MgZnO2 (space group P-3m1), +1% uniaxial strain along [0001], other dimensions held by HSE06 → calculated direct band gap 3.639 eV [measured: MgZnO2 (alloy, P63mc): band gap = 4.5 eV (film)]